compound & space group & case & functional & polycrystalline transverse sound velocity [km s⁻¹] & Debye temperature from elastic constants [K] & experiment \\
\hline
ZnCdC$_{2}$O$_{6}$ & R-3 & - & GGA-PBEsol & 3.042 & 466.0 & - \\
Ca$_{4}$SeO$_{3}$ & Pm-3m & - & LDA & 4.161 & 539.3 & - \\
Rb$_{4}$IF$_{3}$ & Pm-3m & - & GGA-PBEsol & 1.623 & 168.5 & - \\
Al$_{3}$P$_{2}$As & P3m1 & - & GGA-PBEsol & 3.919 & 468.9 & - \\
rhombohedral Al4C3 & R-3m & +0.5% biaxial strain in the (0001) plane & GGA-PBEsol & 6.180 & 899.4 & - \\
AlB$_{2}$P$_{2}$As & I-4m2 & - & WC & 5.078 & 677.7 & - \\
Si$_{2}$GeSn & Pmm2 & (001) plane strained biaxially by +0.75% & GGA-PBEsol & 3.207 & 366.5 & - \\
CuAu-ordered GaAlN2 & P-4m2 & - & GGA-PBEsol & 4.848 & 723.1 & - \\
Cd4Te3S & P-43m & - & GGA-PBEsol & 1.605 & 170.0 & - \\
wurtzite AlN & P63mc & -1% biaxial strain in the (0001) plane & GGA-PBEsol & 6.061 & 921.8 & unstrained AlN (P63mc): transverse speed of sound 6.4 km/s (from the single-crystal elastic constants), Debye temperature 950 K \\
zincite (ZnO) & - & uniaxial strain ε = +0.75% along [0001] & GGA-PBEsol & 2.643 & 389.6 & unstrained ZnO (P63mc): transverse speed of sound 2868 m/s (ceramic, conventionally sintered, extrapolated to zero porosity, ultrasonic velocity), Debye temperature 414 K (calorimetric, T→0 limit from published cryogenic heat capacities) \\
ZnCdSe2 & Cm & - & GGA-PBEsol & 1.898 & 216.5 & - \\